Computed values

1. zinc-blende Si₀.₅Ge₀.₅ in F4̄3m, #216, B-Ga pair (B_Ge–Ga_Si), ordered arrangement of the alloy atoms: DFT-r2SCAN energy of the lowest-lying structure found with net charge -2 and pair distance 4.6 Å, referenced to the closest pair -0.10 eV
2. Cu₂S₃SeSnZn in P1, #1, N-on-Se substitution (N_Se), optimal growth conditions for forming the defect: r2SCAN with HSE06 band edges (remark: further charges may be stable) defect formation energy at mid-gap 2.73 eV
3. Pt2CuGa3 in R-3c: DFT-r2SCAN σ_abs/V for a small spherical nanoparticle in water at λ = 400–700 nm 18 μm²/μm³, σ_abs/V for a small spherical nanoparticle in water at λ = 700–1350 nm 5.1 μm²/μm³
4. AgAu₂Mn in I4̄m2, #119: DFT-r2SCAN Mn 3d orbital occupancy per atom 5.4, manganese 3d band centre (filled states only, Fermi level at zero) -3.64 eV, Ag 4d orbital occupancy per atom 9.8, silver 4d band centre (filled states only, Fermi level at zero) -5.00 eV, Au 5d orbital occupancy per atom 9.7, gold 5d band centre (filled states only, Fermi level at zero) -4.75 eV
5. cubic perovskite rubidium nickel fluoride: r2SCAN+U average atomic basin volume of rubidium from Bader analysis 21.0 Å^3, average atomic basin volume of nickel from Bader analysis 8.8 Å^3, average atomic basin volume of fluorine from Bader analysis 12.7 Å^3
6. ScHf5Zr3 in P63/mcm: DFT-r2SCAN reflection dip wavelength λ_dip 600 nm, reflectance at the dip 51 %
7. AuBa₂Cu in P6₃/mmc, #194: CHGNet 0.3.0 (machine-learned potential) lowest Γ-point phonon frequency excluding acoustic modes (imaginary reported as negative) 11.25 cm⁻¹
8. CSi₇ in Pm, #6, under 10 GPa: DFT-PBEsol volume per atom 15.9 Å³ per atom
9. In2PAs in R-3m: DFT-PBEsol isotropic shear modulus μ (Hill approximation) 27.95 GPa, Hill Young's modulus E_H 71.68 GPa, elastic stiffness coefficient c11 94.80 GPa, elastic stiffness coefficient c12 35.42 GPa, elastic stiffness coefficient c13 27.12 GPa, elastic stiffness coefficient c33 126.2 GPa
10. L10 MnPd in P4/mmm, #123, uniaxial strain ∥ [110]: -2.25%: TM volume per atom 14.2 Å³ per atom; vs experiment: unstrained MnPd (P4/mmm): volume 14.84 Å³/atom (diffraction)
11. CaSe₃Sr₂ in Immm, #71, 600 K: r2SCAN+rVV10 wavenumber below which vibrational modes carry 50% of the heat current 63 cm⁻¹, wavenumber below which vibrational modes carry 90% of the heat current 115 cm⁻¹
12. InZr₃ in Pm3̄m, #221: DFT-r2SCAN modulus of elasticity in shear 55.3 GPa, Young's modulus 140 GPa, ν 0.27, mass per unit volume 7.25 g/cm³, bulk modulus 99.9 GPa, universal anisotropy 0.77
13. AuMg₄PdRh₂ in R3̄m, #166: DFT-r2SCAN Im ε_inter at ħω = 0.5 eV 62, Im ε_inter at ħω = 0.75 eV 44, Im ε_inter at ħω = 1 eV 33, Im ε_inter at ħω = 1.25 eV 26, Im ε_inter at ħω = 1.5 eV 21, Im ε_inter at ħω = 2 eV 15
14. anorthite (CAS2) in P1̄, #2, La-on-Ca substitution (La_Ca), Wyckoff position 2i (0.19, 0.08, 0.08), at the chemical potential limit that most favours the defect: r2SCAN with HSE06 band edges (remark: further charges may be stable) energy of formation for net charge +1 with the electron chemical potential at the VBM -4.12 eV
15. LaCrMoN4 in Imm2: DFT-r2SCAN mass per unit volume 6.62 g/cm³, cohesive energy per atom 5.52 eV per atom, total density of states (TDOS) at E_F 0.157 per eV per atom
16. CsSe₃Sn in P1̄, #2, Br-on-Se substitution (Br_Se), Wyckoff position 2i (0.34, 0.21, 0.95), at the chemical potential limit that most favours the defect: r2SCAN+rVV10 with HSE06 band edges energy of formation for net charge +1 with the electron chemical potential at the VBM -0.21 eV, energy of formation for net charge -1 with the electron chemical potential at the VBM 2.83 eV
17. Zr3Ir2PdAl3 in P-62m: DFT-r2SCAN L* value 80, CIELAB a* (+ red, − green) -4, CIELAB yellow-blue coordinate b* 4, chroma C* 6
18. amorphous Si67P23Al10 oxide: r2SCAN+rVV10 (remark: a learned potential made the glass; the cells have voids) average Z*(Al) 2.74 e, average Z*(O) -1.58 e, average Z*(P) 3.41 e, average Z*(Si) 3.29 e
19. GeHfSe in P4/nmm, #129: DFT-PBEsol volume per atom 18.3 Å³ per atom; vs experiment: volume 18.61 Å³/atom (diffraction)
20. Nb3Ru in Fm-3m, at 10 GPa: AM05 lowest Γ-point phonon frequency excluding acoustic modes (imaginary reported as negative) 213.4 cm⁻¹
21. MnPaCl6 in P-31m: r2SCAN+U+rVV10 energy above hull (E_hull) 88 meV atom⁻¹, mass per unit volume 3.63 g/cm³, formation energy with SOC -1.902 eV per atom
22. melilite-type Be₂GeO₇Sm₂: DFT-r2SCAN size of the Ge NMR quadrupolar coupling C_Q 3.95 MHz, highest-frequency Ge NQR line 0.658 MHz
23. Ga₂Ni₂Pd in P4/mbm, #127: DFT-r2SCAN main component V_zz of the EFG tensor at Ni -0.57 ×10²¹ V/m², asymmetry parameter of the electric field gradient at Ni 0.97, size of the Ni NMR quadrupolar coupling C_Q 2.24 MHz, highest-frequency Ni NQR line 1.28 MHz, main component V_zz of the EFG tensor at Pd -3.53 ×10²¹ V/m², asymmetry parameter of the electric field gradient at Pd 0.00
24. AuBaCeSe₂Te in Cmcm, #63: r2SCAN+rVV10 energy above hull (E_hull) 57 meV atom⁻¹, cohesive energy per atom 4.69 eV per atom, mass per unit volume 6.92 g/cm³, formation energy with SOC -1.651 eV per atom